DFT results

| Formula | Space group | Case | Functional | Remark | Result | experiment |
|---|---|---|---|---|---|---|
| monoclinic Zn4Mg7Ca3 | C2/m, No. 12 | - | r2SCAN | - | 44 component of the elastic stiffness tensor in Voigt notation 34.4 GPa; 55 component of the elastic stiffness tensor in Voigt notation 11.3 GPa; 66 component of the elastic stiffness tensor in Voigt notation 29.6 GPa; 15 component of the elastic stiffness tensor in Voigt notation -11.2 GPa; 25 component of the elastic stiffness tensor in Voigt notation 3.8 GPa; 35 component of the elastic stiffness tensor in Voigt notation 4.0 GPa | - |
| tetragonal CuV | P4/mmm, No. 123 | - | r2SCAN | - | E_form 0.1 eV atom⁻¹ | - |
| rhombohedral GaSc2N | R-3m, No. 166 | - | r2SCAN | - | superconducting critical temperature Tc at μ* = 0.10 1.9 K; superconducting critical temperature Tc at μ* = 0.16 0.59 K | - |
| Ca4Pt2In5 | P2/m | - | r2SCAN | - | average volume per atom 26 Å³/atom | - |
| tetragonal AlGaScN3 | I4mm, No. 107 | +1.5% biaxial strain parallel to (110) | PBEsol | - | strain energy Es 5.230 meV atom⁻¹; mean in-plane normal stress in the tension-positive convention 5.664 GPa | - |
| rhombohedral ZnNi4 | R-3m, No. 166 | - | HSE06 | doubtful: the cells may be in different spin or electronic states, so their differences needn't come from the stated change | mean density of states in a window of roughly ±0.2 eV centred on EF 0.339 states/eV per atom; spin polarization near the Fermi level -37.60 %; maximum site-projected spin moment 1.105 μB | - |
| smithsonite (ZnCO3) | R-3c, No. 167 | self-trapped hole | r2SCAN | - | E_trap 0.37 eV; energy level above the valence band maximum 1.20 eV; lattice deformation energy 0.83 eV; hopping barrier 0.22 eV | - |
| rhombohedral Pt2KTe3 | R-3m, No. 166 | - | r²SCAN+rVV10 | - | electron DOS effective mass 0.55 m₀; effective density of states in the conduction band at 300 K 1e+19 cm⁻³; energy separation between the two lowest conduction bands 0.23 eV; hole eff. mass 0.55 m₀; hole density-of-states effective mass 2.4 m₀; valence-band effective DOS at 300 K 9.4e+19 cm⁻³ | - |
| MgSi0.625Ge0.375P2 | I-42d, No. 122 | random alloy | HSE06 | - | theoretical band-gap energy (incl. SOC) 2.02 eV; theoretical bandgap bowing coefficient b 0.06 eV | - |
| monoclinic TiZrZn4O8 | C2/m, No. 12 | - | r2SCAN | - | shear modulus G 62.3 GPa; modulus of elasticity 166 GPa; negative ratio of transverse to axial strain 0.33; calculated density 5.54 g/cm3; bulk modulus under hydrostatic loading 165 GPa; universal anisotropic index 0.85 | - |
| tetragonal SnCrSbO6 | P42nm, No. 102 | - | r²SCAN+U | - | band-gap shift per unit pressure 27.2 meV/GPa; theoretical band gap volume deformation potential -5.82 eV; theoretical logarithmic volume derivative of the minimum direct bandgap -6.01 eV; d ln μ/d ln V of the magnetic moment μ 0.16; bulk modulus under hydrostatic loading 214 GPa | - |
| cubic Lu2Ge2O7 | - | - | HSE06 | - | theoretical direct band gap 5.50 eV; theoretical band-gap energy (incl. SOC) 5.29 eV; calculated density 8.53 g/cm3; signed distance to the hull of all other phases (positive above) 6 meV atom⁻¹ | - |
| body-centered cubic V(111) surface | - | d_slab = 16.2 Å | r²SCAN+D3(BJ) | - | work function φ 3.9 eV | V (Im-3m): work function = 4.3 eV |
| tetragonal SnIn2Lu | P4/mmm, No. 123 | - | r2SCAN | - | Im ε_inter at ħω = 3 eV 10; Im ε_inter at ħω = 5 eV 5.7 | - |
| monoclinic W2Nb3Ta2 | C2/m, No. 12 | - | r2SCAN | - | L* value 79; CIE a* 1; b* coordinate in CIELAB colour space 1; C*ab 2 | - |
| rhombohedral Sc2S3O12(0001) surface | R-3c, No. 167 | outermost layer Sc, subsurface 3 O | r2SCAN | - | theoretical band gap at the surface 3.50 eV | - |
| SrHf0.25Ti0.75O3/K0.5Ag0.5NbO3 on K0.5Ag0.5NbO3(001) | - | - | a dielectric-dependent hybrid+SOC | this method failed a lab check: barrier for electrons | conduction-band offset (K0.5Ag0.5NbO3 minus SrHf0.25Ti0.75O3) -0.582 eV | - |
| CsTeSe3 | P21/c | - | r²SCAN+rVV10 with independent particles and HSE06's gap | - | spread in the absorption edge across light polarizations 0.30 eV; electronic contribution to the relative permittivity at the independent-particle level 8.75; maximum theoretical power conversion efficiency (PCE) of a solar absorber layer 500 nm thick 21.2 %; optical absorption coefficient α at 589 nm 12.82 per μm | - |
| CsCl-type AgF | - | - | r2SCAN | - | number of 4d electrons per silver atom in filled states 9.9; normalized first moment of the occupied Ag 4d projected density of states about EF -1.37 eV; number of 2p electrons per fluorine atom in filled states 5.7; normalized first moment of the occupied F 2p projected density of states about EF -3.43 eV | - |
| orthorhombic InMg2SbN4 | Pmn21, No. 31 | - | HSE06 | - | theoretical direct band gap 2.24 eV | - |
| monoclinic AuSrO2 | C2/m, No. 12 | - | r2SCAN | - | theoretical direct gap Eg,dir 2.035 eV | - |
| tetragonal TiMn2O4 | P4322, No. 95 | - | r²SCAN+U | - | hole effective mass in the ab plane 2.2 m₀; hole eff. mass (c direction) 15 m₀ | - |
| orthorhombic ordered Pt2Ga0.5Al0.5 | Cmcm, No. 63 | - | r2SCAN | - | ε′(633 nm) 0.38; imaginary permittivity ε″ at 633 nm 24 | - |
| trigonal ZrHf3Si2Te2 | P3m1, No. 156 | - | PBEsol | - | compression modulus 112 GPa | - |
| monoclinic Sr2Ge3O8 | C2/m, No. 12 | - | HSE06 | - | theoretical VBM–CBM gap 4.7 eV | - |
| t-ZrO2 | - | Ru_Zr center | r²SCAN with HSE06 band edges | further charges may be stable | PL band width W(300 K) for hole capture by the -1 state 0.68 eV | - |
| monoclinic CaHAsO4·2H2O | Cc, No. 9 | - | r²SCAN and r²SCAN+rVV10 | signs depend on the cell's orientation | ionic part of the EO coefficient r33 -1.04 pm/V; ionic part of the EO coefficient r13 0.52 pm/V; ionic part of the EO coefficient r51 0.45 pm/V; ionic part of the EO coefficient r42 -0.41 pm/V; ionic part of the EO coefficient r62 -0.44 pm/V; ionic part of the EO coefficient r31 0.33 pm/V | - |
| calcite-type InBO3 | R-3c | at 600 K | r2SCAN | - | cubic force at classical thermal amplitudes (% of harmonic) 19; 4ph percentage of the scattering rate of heat-carrying modes 10; wave-like tunneling share of κL in percent 5 | - |
| monoclinic Ti4Zr12MgBa15O48(001) surface | Cm, No. 8 | - | r2SCAN | may be polar | γ_surf 1.7 J/m² | - |
| orthorhombic Ag4YCa | Cmmm, No. 65 | - | r2SCAN | - | compression modulus 68 GPa | - |
| La5Cu2 | C2/c | - | r2SCAN | - | avg. Bader charge (La) 0.67 e; avg. Bader charge (Cu) -1.69 e | - |
| trigonal Pb7Tl2 | P-31m, No. 162 | - | r2SCAN | - | σ_abs/V for a small spherical nanoparticle in water at λ = 400–700 nm 9.4 μm²/μm³; σ_abs/V for a small spherical nanoparticle in water at λ = 700–1350 nm 3.2 μm²/μm³ | - |